Simulation summary

At the B3LYP level, K$_2$Zn(CN)$_4$ (potassium zinc cyanide) (Fd$\bar{3}$m) shows a computed E$_g$ of 8.20 eV.
According to HSE06 hybrid DFT, PrOI (praseodymium oxyiodide) (P4/nmm) (remark: 4f levels left out) has a computed E$_g$ of 4.69 eV.
According to r2SCAN meta-GGA, Sr$_2$AgIrO$_6$ (P$\bar{1}$) has a computed E$_g$ of 0.38 eV.
At the r2SCAN meta-GGA level, La$_2$AgAu$_3$Si$_4$ (C222) shows a computed E$_g$ of 0.00 eV.
At the HSE06 hybrid DFT level, PaCu$_4$Ag (F$\bar{4}$3m) shows a computed E$_g$ of 0.60 eV.
According to HSE06 hybrid DFT, Ce$_4$FeO$_{10}$ (P2/c) has a computed E$_g$ of 2.12 eV.
At the DFT-LDA level, Y$_6$P$_3$Te$_2$S (C2/m) shows a computed E$_g$ of 0.00 eV.
At the r²SCAN+rVV10 level, C$_{10}$H$_{14}$ClN$_3$O$_2$ (Cc) shows a computed E$_g$ of 2.80 eV.
According to HSEsol, NaAlF4 (Cmcm) has a computed E$_g$ of 9.12 eV.
At the mBEEF level, Sc$_3$Cu$_2$Al (P4/mmm) shows a computed E$_g$ of 0.00 eV.
At the HSE06 hybrid DFT level, NiAl$_2$O$_4$ (nickel aluminum oxide) (Cm) shows a computed E$_g$ of 4.23 eV. Experiment gives NiAl2O4 (spinel, Fd-3m) an optical gap of 3.34 eV (ceramic, 298 K, UV-Vis absorption).
According to r2SCAN meta-GGA, a (010) film of Ru2PtGa3 (about 13 Å thick ({110} on the underlying cubic axes), with Cu for the outermost Ru) has a computed E$_g$ of 0.00 eV.
At the r²SCAN+D3(BJ) level, ZrSn$_3$S$_7$Se (P3m1) (+3.38% shear strain between [11-20] and [1-100]) shows a computed E$_g$ of 0.83 eV.
At the HSE06 hybrid DFT level, pyrite-type ruthenium ditelluride shows a computed E$_g$ of 0.75 eV. Experimentally, RuTe2 (Pa-3) has a band gap of 0.39 eV (single crystal, optical absorption).
According to HSE06 hybrid DFT, KLiNpBr$_5$ (C2/c) has a computed E$_g$ of 3.60 eV.
According to HSE06 hybrid DFT, MgHgI$_2$(11$\bar{2}$0) (R$\bar{3}$m) (10.2 Å film) has a computed E$_g$ of 3.38 eV.
According to HSE06+D3, RhSi$_4$O$_{10}$ (P4/ncc) has a computed E$_g$ of 2.74 eV.
At the HSE06 hybrid DFT level, RbTlPbF$_4$ (I4mm) shows a computed E$_g$ of 4.42 eV.
At the r²SCAN+U level, Fe$_2$InO$_4$ (C2/m) shows a computed E$_g$ of 0.00 eV.
At the HSE06 hybrid DFT level, Sr$_2$Cu$_2$ZrS$_5$ (C2/m) shows a computed E$_g$ of 0.91 eV.
At the r2SCAN meta-GGA level, Ag$_2$Zn$_4$Al$_5$ (Pbam) shows a computed E$_g$ of 0.00 eV.
At the HSE06 hybrid DFT level, C9H12LiNO3 (P-1) shows a computed E$_g$ of 4.77 eV.
According to DFT-LDA, HfZr$_2$GeO$_8$ (C2/m) has a computed E$_g$ of 2.12 eV.
According to r2SCAN meta-GGA, SrSc$_2$O$_4$ (strontium scandate) (C2/c) has a computed E$_g$ of 4.60 eV.
At the HSE06 hybrid DFT level, YAu5Al2 (I4/mmm) shows a computed E$_g$ of 0.00 eV.
At the HSE06 hybrid DFT level, a (001)-cut slab of BaMgS$_2$ (about 9 Å thick (on the ordered crystal's own axes), with Sr for the outermost Ba) shows a computed E$_g$ of 3.49 eV.
At the DFT (PBEsol) level, Mg$_5$ZnO$_6$ (P$\bar{3}$m1) (+0.75% biaxial strain in the (0001) plane) shows a computed E$_g$ of 3.38 eV.
At the r²SCAN+rVV10 level, Nb2VSe2S4 (P3m1) shows a computed E$_g$ of 0.00 eV.
At the BLYP level, Y$_3$CuSi$_2$Al$_3$ (P$\bar{6}$2m) (on the lattice of Y3CuGa2Al3) shows a computed E$_g$ of 0.00 eV.
According to r²SCAN+rVV10, Y$_2$O$_2$Te (yttrium oxytelluride) (P6$_3$/mmc) has a computed E$_g$ of 1.04 eV.
According to r²SCAN+rVV10, C$_{18}$H$_{14}$O (P2$_1$) has a computed E$_g$ of 2.67 eV.
At the HSE06 hybrid DFT level, Tl$_2$Hg$_3$Te$_4$ (C2/c) (on the r2SCAN+rVV10 structure) shows a computed E$_g$ of 1.31 eV. Experiment gives Tl2Hg3Te4 (C2/c) an optical gap of 0.9 eV (at an unstated temperature).